Simulation summary

Ga2Al4Sb3As3 (C2) | r2SCAN+rVV10 | net spin moment 0.00 Bohr magnetons per atom
LaRh2(110) on InBr(110) | r2SCAN+rVV10 | shortest distance across the interface 2.54 Å | interfacial dipole energy -1.04 eV
CrB4 (Pnnm), (001) surface, 8.5 Å film | PBEsol+DMFT | maximum PM-phase persistent d-shell moment 0.857 μB | largest instantaneous d-shell magnetic moment 2.019 μB
CaH2CdO2Cl2 (P3m1) | DFT (r2SCAN) | low-frequency dielectric constant 7.4
Cs2ZnTe2 (P-4m2) | hybrid DFT (HSE06) | computed VBM–CBM gap 1.21 eV
AgCuAl2Se2Te2 (C2) | mBJ (remark: doubtful) | m_h* (harmonic average over directions) 0.582 m₀
LaCO (C2/m) | DFT (LDA) | computed VBM–CBM gap 2.90 eV
LiTl2CrF6 (Fm-3m) | r2SCAN+U | cell volume per atom 13.8 Å3/atom
Be3ZnTe3S (R3m) | DFT-PBEsol | cell volume per atom 21.3 Å3/atom
Y4PdPt2 (R-3m) | DFT (r2SCAN) | electronic density of states at the Fermi level N(E_F) 0.74 per eV per atom
Sr2AgGa7 (P-4m2) | DFT (r2SCAN) | computed VBM–CBM gap 0.00 eV
Nb2SiTe4 (P21/c) | hybrid DFT (HSE06) | computed min. direct gap 0.71 eV | bandgap calculated with spin–orbit coupling (SOC) 0.40 eV [measured: band gap 0.3 eV (monoclinic layered, single crystal, 77 K, ARPES)]
K3Li2NbF9 (P-3m1) | hybrid DFT (HSE06) | maximum absolute site-projected moment within Nb spheres 0.49 μB
MnTi2S6 (C2/m) | r2SCAN+rVV10 | area-normalized exfoliation energy 18.6 meV/Å² | energy per atom required to isolate a layer from the bulk 61 meV atom⁻¹ | exfoliation energy E_exf referenced to a more stable stacking sequence 20.7 meV/Å² | monolayer ionization energy 5.99 eV
calcium nitride (Ca3N2) (C2/m) | hybrid DFT (HSE06) | computed E_g^dir 2.454 eV [measured: Ca3N2 (α, anti-bixbyite, Ia-3): band gap 1.55 eV]
Ca2TiO4 (Pnma), absolute temperature 300 K | DFT (r2SCAN) | median phonon mean free path for heat conduction 36 nm | v_median of heat-carrying phonons 3.5 km/s | thermal-conductivity-weighted median phonon lifetime 8.9 ps
La7LuAg8O16 (123) surface (P-1) | DFT (r2SCAN) | surface energy per unit area 0.58 J/m^2
TiCu4Sn (F-43m) | DFT (r2SCAN) | cell volume per atom 14.0 Å3/atom
RbLi6NbO6 (R-3m) | DFT (r2SCAN) | cell volume per atom 10.1 Å3/atom
Cd2GeSe4 (I-4) | hybrid DFT (HSE06) (remark: without LO-TO splitting) | ω_max(Γ) 288 1/cm
Ag4Te3 (Fd-3m) | r2SCAN+rVV10 | ħω_p (intraband, unscreened) 1.92 eV | position of the lowest plasmon resonance 1.97 eV | width of the transparency window above the plasmon 0.48 eV | −Re(ε)/Im(ε) at a wavelength of 633 nm 0.35 | solar absorptivity of the opaque material 54 % | luminous transmittance of a 10 nm thick film 89 %
cesium hexafluorozirconate (Cs2ZrF6) (P-3m1), vacancy on the fluorine sublattice (V_F), under the most favorable growth conditions for the defect | r2SCAN with HSE06 band edges | E_form at the VBM (q = +1) -5.96 eV | E_form at the VBM (q = 0) 1.17 eV | E_form at the VBM (q = -1) 9.79 eV
Fe8SbAs2P (Imm2) | DFT-PBEsol | D_calc 8.214 g/cm3 | avg. NN distance r_NN 2.332 Å | lattice parameter a 5.109 Å | lattice constant b 5.137 Å | unit cell dimension c 11.54 Å | mean bond length at the Sb site for 9-fold coordination 2.531 Å
monoclinic rubidium tantalate, barium-on-rubidium substitution (Ba_Rb), Wyckoff position 4i (0.34, 0, 0.26), at the chemical potential limit that most favours the defect | r2SCAN with HSE06 band edges (remark: further charges may be stable) | formation energy ΔE_f with the Fermi level at the center of the bandgap -0.90 eV